* Lu₂PtO₂ in I4/mmm: TASK (remark: doubtful) density of states within about 0.2 eV of the Fermi level 0.005 states/eV per atom
* SrHfO3 in R-3c: r2SCAN meta-GGA (remark: has imaginary modes) electronic permittivity 4.08, refractive index 2.02, birefringence 0.027, reflectance below the gap 0.114, electronic polarisability 8.28 Å³ per formula unit, highest polar longitudinal frequency 718 cm-1
* Ti₂VCl₆ in C2/m: r2SCAN+U+rVV10 energy above hull 1 meV/atom, density 2.95 g/cm³
* Dy₄PdGa₁₂ in Im3̄m: r2SCAN meta-GGA absorption of a small sphere in water (400 to 700 nm) 11 μm²/μm³, absorption of a small sphere in water (700 to 1350 nm) 3.6 μm²/μm³
* RbGaThBr₆ in P3̄1c: r2SCAN+rVV10 electrons per atom (filled shells, Rb 4p) 6.0, band centre from the valence band top (filled shells, Rb 4p) -9.81 eV, electrons per atom (filled shells, Ga 4s) 2.0, band centre from the valence band top (filled shells, Ga 4s) -2.50 eV, electrons per atom (filled shells, Ga 4p) 0.9, electrons per atom (filled shells, Th 6d) 2.1
* Ce2CrIrP2O2 in P-4m2: r2SCAN meta-GGA states at the Fermi level per eV per atom of its element (Ce 5d) 0.14, states at the Fermi level per eV per atom of its element (Ce 4f) 1.95, states at the Fermi level per eV per atom of its element (Cr 3d) 0.35, states at the Fermi level per eV per atom of its element (Ir 5d) 0.39, states at the Fermi level per eV per atom of its element (P 3p) 0.16, states at the Fermi level per eV per atom of its element (O 2p) 0.038
* Ca₄AsTe₂Br in P2/m: r2SCAN+rVV10 shifted to the HSE06 gap refractive index at long wavelengths 2.45, electronic permittivity 6.00, refractive index at 589 nm 2.69, birefringence at long wavelengths 0.041, birefringence at 589 nm 0.102, onset of direct absorption at 1 per μm 1.83 eV
* BaAg₂SnGe in P4/nmm: r2SCAN meta-GGA field gradient Vzz (Ba) 3.09 ×10²¹ V/m², field gradient's asymmetry (Ba) 0.00, quadrupole coupling size (Ba) 17.6 MHz, highest NQR line (Ba) 8.81 MHz, field gradient Vzz (Sn) -16.1 ×10²¹ V/m², field gradient's asymmetry (Sn) 0.00
* ordered Ti₂Te₂.₅S₀.₅ in C2/m: r2SCAN meta-GGA states at Fermi level with spin-orbit coupling 0.41 per eV per atom
* AgMgGaF₆ in P3̄1c, small electron polaron: r2SCAN meta-GGA (remark: no self-trapped carrier was found) trapping energy 0.00 eV
* ordered Hg₀.₂₅Zn₀.₇₅Te in I4̄2m: r2SCAN+rVV10 magnetic moment 0.00 μB per atom
* NiAs-type MgTe in P63/mmc, Te vacancy, in the growth that favours it most: r2SCAN+rVV10 with HSE06 band edges (remark: further charges may be stable) formation energy with Fermi level in mid gap 0.52 eV
* Zr₆Zn₅Al in Immm: r2SCAN meta-GGA nearest neighbours (Zr–Zn) 2.87 Å, nearest neighbours (Zr–Al) 2.91 Å
* Ti₃Nb₂Al₃ in Immm: r2SCAN meta-GGA bulk modulus 129 GPa
* Nb₂Ru₃Sn₂ in R3m, calculated at 300 K: r2SCAN meta-GGA lattice thermal conductivity (a) 10 W/(m K), lattice thermal conductivity (b) 10 W/(m K), lattice thermal conductivity (c) 9.7 W/(m K)
* SrTiO₃ in Imma: r2SCAN meta-GGA bulk modulus 187 GPa; vs expt.: SrTiO3 (cubic perovskite, Pm-3m): bulk modulus = 177 GPa (resonant ultrasound spectroscopy)
* Ca₂La₈Cr₅Ti₅O₃₀ in P1̄: r2SCAN+U nearest neighbours (Ti–O) 1.93 Å, nearest neighbours (Cr–O) 1.96 Å, nearest neighbours (Ca–O) 2.37 Å, nearest neighbours (La–O) 2.38 Å
* ErPdIn in P-62m: r2SCAN meta-GGA permittivity at 633 nm (ε2) 15
* NbCoPb in F4̄3m: HSE06 hybrid DFT formation energy 0.14 eV per atom
* AgBSe₂ in P2₁: r2SCAN+rVV10 field gradient Vzz (Ag) 11.6 ×10²¹ V/m², field gradient's asymmetry (Ag) 0.17, field gradient Vzz (B) 1.77 ×10²¹ V/m², field gradient's asymmetry (B) 0.50, quadrupole coupling size (B) 1.73 MHz, highest NQR line (B) 0.903 MHz
* FeNiAl₁₂ in Amm2: r2SCAN meta-GGA mean Bader charge (Fe) -4.61 e, mean Bader charge (Ni) -3.74 e, mean Bader charge (Al) 0.70 e
* InGaZnO4 in P2/m, Sn on In's site next to a vacancy of Ga, an ordered alloy: PBE0 (remark: the host may rearrange around Sn_In–v_Ga(+1)) transition level above valence band (+1/-1) 1.67 eV
* Y₂Ti₂O₇ in C2/m: GGA-PBEsol bulk modulus 127 GPa; vs expt.: Y2Ti2O7 (Fd-3m): bulk modulus = 204 GPa (high-pressure X-ray diffraction)
* rock-salt ZnO in Fm-3m, -1.5% uniaxial strain along [111]: GGA-PBEsol electron effective mass 0.19 electron masses; vs expt.: unstrained ZnO (wurtzite, P63mc): electron mass = 0.24 m_e
* W₄Ag in I4/mmm: r2SCAN+SOC volume 16.3 Å³ per atom
* Ti₃Pd₃Au₂ in P4/mmm: r2SCAN meta-GGA bulk modulus 172 GPa
* CaCeY2N4 in P2/m: r2SCAN meta-GGA electron density of states mass 0.63 m_e, effective density of conduction states at 300 K 1.3e+19 per cm³, distance to the next conduction band 0.39 eV, hole mass 0.82 m_e, hole density of states mass 1.6 m_e, effective density of valence states at 300 K 5e+19 per cm³
* BaGe on 6H-SiC(000-1): r2SCAN meta-GGA interface energy 1.85 J/m²
* PdU₂S₄ in Fdd2: r2SCAN meta-GGA electron mass (along b) 4.0 m_e, electron mass (along a) 5.0 m_e, electron mass (along c) 6.8 m_e
* Sr4AlIrO8 in P21/c: r2SCAN meta-GGA states at the Fermi level per eV per atom of its element (Sr 4d) 0.027, states at the Fermi level per eV per atom of its element (Al 3p) 0.005, states at the Fermi level per eV per atom of its element (Ir 5d) 1.33, states at the Fermi level per eV per atom of its element (O 2p) 0.14
* Heusler Ru₂TiSn in Fm3̄m: r2SCAN shifted to the HSE06 gap direct absorption at 589 nm 29 per μm, efficiency of an ideal solar cell 0.5 μm thick by direct absorption 21.6 %
* Hf2ZrTaN4 in P2/m: r2SCAN meta-GGA plasma frequency 7.71 eV, rms Fermi velocity 8.78 ×10⁵ m/s, resistivity times mean free path 7.56 ×10⁻¹⁶ Ω m², lowest plasma frequency 6.72 eV, highest plasma frequency 8.46 eV, resistivity times mean free path along best axis 6.47 ×10⁻¹⁶ Ω m²